Simulation summary

Calculations on La8Bi3Te4Se [R-3m] with r2SCAN+rVV10 yield a calculated band gap with spin-orbit coupling of 0.00 eV.
Calculations on tungsten diarsenide (WAs2) [C2/m, no. 12] with hybrid DFT (HSE06) yield a calculated band gap with spin-orbit coupling of 0.00 eV.
Calculations on ordered ZnSiSb0.5As1.5 [C2, no. 5] (gap: G0W0, wavelength: 589, thickness: 500) with G₀W₀@r2SCAN (with r2SCAN's spin-orbit coupling added) yield a calculated band gap with spin-orbit coupling of 1.41 eV and a calculated excess of the least direct gap over the band gap with spin-orbit coupling of 0.00 eV.
Calculations on Y8AsTe4Se3 [R-3m] with r2SCAN+rVV10 yield a calculated band gap with spin-orbit coupling of 0.00 eV.
Calculations on Nb2CSb2 [R-3m, no. 166] with hybrid DFT (HSE06) yield a calculated band gap with spin-orbit coupling of 0.00 eV.
Calculations on Nb3MoIr4 [Pmmm, no. 47] with DFT (r2SCAN) yield a calculated band gap with spin-orbit coupling of 0.00 eV.
With DFT (r2SCAN), we obtain for CFTS (Cu2FeSnS4) [P-42m, no. 111] a calculated band gap with spin-orbit coupling of 0.00 eV. When Cu2FeSnS4 (tetragonal stannite, I-42m) is measured, the band gap is 1.39 eV (powder, UV-Vis-NIR absorption).
With DFT (r2SCAN), we obtain for Au2ZnIn [P21/m] a calculated band gap with spin-orbit coupling of 0.00 eV.
Calculations on GdIrGe [Pnma] with DFT (r2SCAN) yield a calculated band gap with spin-orbit coupling of 0.00 eV.
With hybrid DFT (HSE06), we obtain for Mg2IrP [Amm2] a calculated band gap with spin-orbit coupling of 0.00 eV.
With DFT (r2SCAN), we obtain for Mn2NiPt5 [Pbam] a calculated band gap with spin-orbit coupling of 0.00 eV.
Calculations on HfZr2Mn9 [P3m1, no. 156] with DFT (r2SCAN) yield a calculated band gap with spin-orbit coupling of 0.00 eV.